{"formula": "MgCN₂", "sg": "R-3m, #166", "xc": "GW (G₀W₀@PBE)", "calculated smallest direct gap [eV]": 6.620}
{"formula": "MoW₂O₉", "sg": "Cmmm, #65", "case": "+1% biaxial strain in the (010) plane", "xc": "GGA-PBE", "calculated smallest direct gap [eV]": 0.974}
{"formula": "Ti₂PbBaO₆", "sg": "Pmm2, #25", "xc": "GGA-PBE", "calculated smallest direct gap [eV]": 2.192}
{"formula": "ordered Sc₀.₅Al₀.₅N", "sg": "P-4m2, #115", "case": "+1% biaxial strain in the (001) plane", "xc": "HSE03", "calculated smallest direct gap [eV]": 3.954}
{"formula": "wurtzite GaN", "sg": "P63mc", "experimental value": "band gap 3.4 eV (wurtzite, at Γ)", "xc": "GGA-PBEsol", "calculated smallest direct gap [eV]": 1.895}
{"formula": "skippenite (Bi₂Se₂Te)", "sg": "R-3m, #166", "case": "2D form, 1 layer", "experimental value": "bulk Bi2Se2Te (alloy, R-3m): band gap 0.25 eV (ARPES at 10-80 K)", "xc": "PBE+D3(BJ)", "calculated smallest direct gap [eV]": 1.312}
{"formula": "HfZrS4", "sg": "P21/m", "xc": "HSE06@PBE", "calculated smallest direct gap [eV]": 2.125}
{"formula": "cubic AlAs", "case": "-2.25% biaxial strain in the (001) plane", "experimental value": "unstrained AlAs (F-43m): smallest direct gap 3.02 eV (at room temperature)", "xc": "GW (G₀W₀@PBE)", "calculated smallest direct gap [eV]": 3.094}
{"formula": "zinc-blende ZnSe", "sg": "F-43m", "case": "-1% biaxial strain in the (001) plane", "experimental value": "unstrained ZnSe (F-43m): band gap 2.6 eV (300 K)", "xc": "GW (G₀W₀@PBE)", "calculated smallest direct gap [eV]": 2.398}
{"formula": "NaCl-type BaS", "experimental value": "smallest direct gap 3.94 eV (NaCl type, single crystal, 2 K, direct gap at X point)", "xc": "r²SCAN", "calculated smallest direct gap [eV]": 2.693}
{"formula": "Sc₂Ge₂Te₅", "sg": "P-3m1, #164", "case": "+2.4% uniaxial strain along [11-20]", "xc": "GGA-PBE", "calculated smallest direct gap [eV]": 0.712}
{"formula": "CdSrPF", "sg": "P4/nmm, #129", "xc": "GLLB-SC", "calculated smallest direct gap [eV]": 2.603}
{"formula": "MoSeTe", "case": "sheet", "xc": "GGA-PBEsol", "calculated smallest direct gap [eV]": 1.352}
{"formula": "clausthalite (PbSe)", "experimental value": "smallest direct gap 0.29 eV (rocksalt, 300 K, direct)", "xc": "revPBE", "calculated smallest direct gap [eV]": 0.322}
{"formula": "Cs2AgSbCl6 double perovskite", "sg": "Fm-3m", "case": "+3.6% biaxial strain in the (111) plane, other dimensions held", "xc": "GGA-PBEsol", "calculated smallest direct gap [eV]": 2.222}
{"formula": "GaInSeTe", "case": "2D form, two layers, turned 180°, Se over Te", "xc": "DFT-LDA", "remark": "doubtful: the gap is so narrow that the bands may be crossed or inverted", "calculated smallest direct gap [eV]": 0.083}